DFT results

With DFT (r2SCAN), we obtain for rhombohedral SrCu$_{3}$ (R$\bar{3}$m) a volume of 19.8 Å³/atom. Calculations on monoclinic MgAs$_{2}$O$_{5}$ (P2$_{1}$/c) with DFT (r2SCAN) yield a volume of 14.3 Å³/atom. With r2SCAN+U, we obtain for tetragonal CrPaGe$_{2}$O$_{8}$ (I$\bar{4}$m2) a volume of 12.1 Å³/atom. As measured, TiFe6Ge6 (P6/mmm) has a volume of 13.37 Å³/atom (diffraction). Calculations on hexagonal TiFe$_{6}$Ge$_{6}$ (P6/mmm) with DFT (r2SCAN) yield a volume of 13.6 Å³/atom. Experiment gives CoFeO(PO4) (Pnma) a volume of 10.90 Å³/atom (diffraction). With r2SCAN+U, we obtain for orthorhombic CoFeO(PO$_{4}$) (Pnma) a volume of 11.0 Å³/atom. With MEAM (force field), we obtain for tetragonal FeCo$_{8}$ (I4/mmm) (+1.6% axial strain in the [100] direction) a volume of 11.2 Å³/atom. Calculations on monoclinic ordered Mg$_{0.5}$Zn$_{0.5}$S$_{0.75}$Se$_{0.25}$ (Pm) (-1.6% axial strain in the [010] direction) with DFT (r2SCAN) yield a volume of 21.8 Å³/atom. With revPBE+D3, we obtain for orthorhombic KAg$_{11}$V$_{4}$O$_{16}$ (Pbca) a volume of 14.2 Å³/atom. In the lab, PbO (P4/nmm) shows a volume of 19.67 Å³/atom (182 K, diffraction). With r2SCAN+rVV10, we obtain for orthorhombic plumbous oxide (PbO) (Imm2) a volume of 19.1 Å³/atom. Calculations on tetragonal ordered CdTe$_{0.5}$Se$_{0.5}$ (P$\bar{4}$m2) with HSEsol yield a volume of 30.9 Å³/atom. With DFT (PBEsol), we obtain for HfZrN2O (I4mm) (+1.5% uniaxial strain along [110]) a volume of 17.5 Å³/atom. With DFT (PBEsol), we obtain for orthorhombic ZrSc$_{2}$Pt$_{3}$Pd$_{3}$In$_{3}$ (Imm2) a volume of 17.3 Å³/atom. Calculations on ZnInGaSe4 (I-4) with r2SCAN+rVV10 yield a volume of 25.5 Å³/atom. With DFT (PBEsol), we obtain for cubic Sr$_{8}$RuIr$_{3}$ (Pm$\bar{3}$m) (+1% axial strain in the [111] direction) a volume of 30.3 Å³/atom. Calculations on Rh2PtSn2 (Cmc21) with DFT (r2SCAN) yield a volume of 17.0 Å³/atom. Calculations on Sc2RhPt (Fm-3m) with DFT (r2SCAN) yield a volume of 17.1 Å³/atom. Calculations on trigonal GdCu$_{2}$ScO$_{4}$ (P$\bar{3}$m1) with DFT (r2SCAN) yield a volume of 14.4 Å³/atom. With DFT (r2SCAN), we obtain for monoclinic CuSc$_{2}$TaN$_{4}$ (Cm) a volume of 11.5 Å³/atom. As measured, unstrained MnRh (Pm-3m) has a volume of 14.10 Å³/atom (diffraction). With r2SCAN+rVV10, we obtain for MnRh (Pm-3m) (+2.4% biaxial strain in the (110) plane) a volume of 14.1 Å³/atom. With DFT (PBEsol), we obtain for orthorhombic ordered In$_{0.5}$Ga$_{0.5}$As$_{0.25}$Sb$_{0.75}$ (Pmm2) (+1% equibiaxial strain in (100)) a volume of 30.3 Å³/atom. With hybrid DFT (HSE06), we obtain for rhombohedral Pt$_{3}$Au$_{2}$ (R$\bar{3}$m) a volume of 16.0 Å³/atom. With DFT (r2SCAN), we obtain for cubic Ca$_{3}$NTe (Pm$\bar{3}$m) a volume of 22.8 Å³/atom. Calculations on C11b FeAl$_{2}$ with DFT (r2SCAN) yield a volume of 12.6 Å³/atom. With hybrid DFT (HSE06), we obtain for hexagonal ordered Zr$_{2}$CS$_{0.5}$Se$_{0.5}$ (P$\bar{6}$m2) a volume of 15.7 Å³/atom. With DFT (r2SCAN), we obtain for Mg5Ta3N8 (R-3m) a volume of 10.4 Å³/atom. In the lab, Cd (P63/mmc) shows a volume of 21.59 Å³/atom (diffraction). Calculations on hcp elemental cadmium with rVV10 yield a volume of 23.2 Å³/atom. Calculations on orthorhombic RbNaCoMnSe$_{3}$ (Pccn) with DFT (r2SCAN) yield a volume of 25.9 Å³/atom. Calculations on monoclinic Cu$_{2}$HgSnSe$_{2}$S$_{2}$ (C2) with hybrid DFT (HSE06) yield a volume of 23.2 Å³/atom. Calculations on rhombohedral YLiAu$_{4}$ (R3m) with PET-MAD-S 1.6 (machine-learned potential) yield a volume of 18.4 Å³/atom. With optPBE-vdW, we obtain for CsSrBiBr6 (P312) a volume of 43.9 Å³/atom. With DFT (r2SCAN), we obtain for rhombohedral Zr$_{5}$S$_{8}$ (R$\bar{3}$m) a volume of 21.1 Å³/atom. Calculations on monoclinic BiFeSiO$_{5}$ (C2/c) with hybrid DFT (HSE06) yield a volume of 11.9 Å³/atom.